Calculated properties

In experiments on SiC (4H, P63mc), the band gap is 3.2 eV (scanning tunnelling spectroscopy). According to HSE06, SiC (Cm) has a theoretical largest eigenvalue gap in the neighborhood of the Fermi level of 1.438 eV and a theoretical highest occupied to lowest unoccupied eigenvalue gap of 1.438 eV.
According to r2SCAN, Ni2RuZnGa2 (Cmmm, no. 65) has a volume per atom of 12.4 Å³ per atom.
At the r2SCAN level, BaBe2TiO5 (R3m, no. 160) shows a theoretical lowest direct bandgap of 3.62 eV.
According to r2SCAN+rVV10, SnTa2Se4 (R-3m, no. 166) has a theoretical E_g of 0.00 eV.
At the r2SCAN+U level, MnFeF5 (C2221, no. 20) shows a maximum altermagnetic spin splitting of 0.22 eV, a mean altermagnetic spin-splitting energy ⟨ΔE⟩ of 0.082 eV and an energy by which the lowest altermagnetic ordering is favored over its best non-AM competitor of 0.3 meV per magnetic atom.
According to r2SCAN, WMoCGe (P3m1, no. 156) has a formation energy per atom of 0.07 eV per atom.
When unstrained MgS (Fm-3m) is measured, the volume is 17.61 Å³/atom (diffraction). At the PBEsol level, rock-salt MgS (Fm-3m, no. 225) (-3% uniaxial strain along [110]) shows a volume per atom of 17.1 Å³ per atom.
According to r2SCAN, Li3CaTaO5 (Cm, no. 8) has a net spin moment of 0.00 μB per atom.
According to r2SCAN, LiMg2In2 (Cmcm, no. 63) has a density of 4.40 g/cm3, a signed distance to the hull of all other phases (positive above) of 15 meV atom⁻¹, an energy of cohesion of 2.17 eV per atom and a DOS(E_F) of 0.27 per eV per atom.
At the r2SCAN+U level, AlVO3 (R3c, no. 161) shows a formation energy per atom of -2.92 eV per atom.
At the r2SCAN level, rhombohedral YOF (at 10 GPa) shows a lowest ω_opt(Γ) (< 0 if imaginary) of 144.8 cm⁻¹.
At the PBEsol level, CaI2 (Pnnm, no. 58) shows a volume per atom of 39.9 Å³ per atom.
In the lab, Ag (P63/mmc) shows a volume of 17.81 Å³/atom (diffraction). At the PBE+D3(BJ) level, hcp Ag (P63/mmc, no. 194) (started as hcp) shows a volume per atom of 16.9 Å³ per atom.
According to r2SCAN, Mg2TaN3 (Cmc21, no. 36) has a total (electronic + ionic) dielectric constant of 9.3.
At the VASP (PBEsol with hybrid band edges) level, gallium-doped GeO2 with a dopant concentration of 10^16 cm⁻³, grown at 1300 °C with anion share 1 and a hydrogen partial pressure of 10^0 bar (remark: hydrogen from H2 or its compound with the anion, whichever gives it the lower chemical potential) shows an acceptor energy level of 0.178 eV.
At the r2SCAN+D4 level, HoOBr (P4/nmm) shows a density of 7.17 g/cm3 and a signed distance to the hull of all other phases (positive above) of -100 meV atom⁻¹.
Experiment gives NbN (Fm-3m) at ambient pressure an electron–phonon coupling constant of 0.906 (by McMillan's formula). Experiment gives NbN (phase not stated) at ambient pressure a resistivity of 60 μΩ cm (300 K, prepared by powder nitridation). Experiment gives NbN (δ, cubic, B1 (rock-salt), Fm-3m) at ambient pressure a resistivity of 60 μΩ cm. According to PBEsol, WC-type NbN (P-6m2, no. 187) (at 1.5 GPa) (remark: doubtful) has an e-ph resistivity at 300 K (I ∥ ab) of 26.76 μΩ cm, a c-axis resistivity due to electron-phonon scattering at 300 K of 38.03 μΩ cm, an electron-phonon coupling constant λ of 0.101 and an electron mean free path (EMFP) at 300 K of 21.41 nm.
According to WC, Heusler TaRu2Ga (Fm-3m, no. 225) has an average DOS within approximately ±0.2 eV of the Fermi level of 0.055 states/eV per atom.
According to r2SCAN, TaNbCN (P-6) (remark: doubtful: it includes the strain energy of another functional's geometry) has a formation energy per atom of -0.85 eV per atom.
According to r2SCAN, double perovskite Sr2NdBiO6 has a density of 6.65 g/cm3 and a signed distance to the hull of all other phases (positive above) of -25 meV atom⁻¹.
According to PBEsol, rhombohedral BaTiO3 (R3m, no. 160) (+1.5% biaxial strain in the (0001) plane) has a lowest ω_opt(Γ) (< 0 if imaginary) of 152.2 cm⁻¹.
At the r2SCAN+rVV10 level, Pt2TeCl2 (Ibam, no. 72) shows a volume per atom of 24.9 Å³ per atom.
According to r2SCAN, SrS2 (P4/mbm, no. 127) has a volume per atom of 24.3 Å³ per atom.
In the lab, TeO2 (P41212) shows a cohesive energy of 3.57 eV per atom (heats of formation). In the lab, TeO2 (tetragonal, P41212) shows a density of 5.99 g/cm³ (298 K, X-ray density). At the r2SCAN+rVV10 level, TeO2 (P21/c, no. 14) shows a density of 5.77 g/cm3, a signed distance to the hull of all other phases (positive above) of 11 meV atom⁻¹ and an energy of cohesion of 3.84 eV per atom.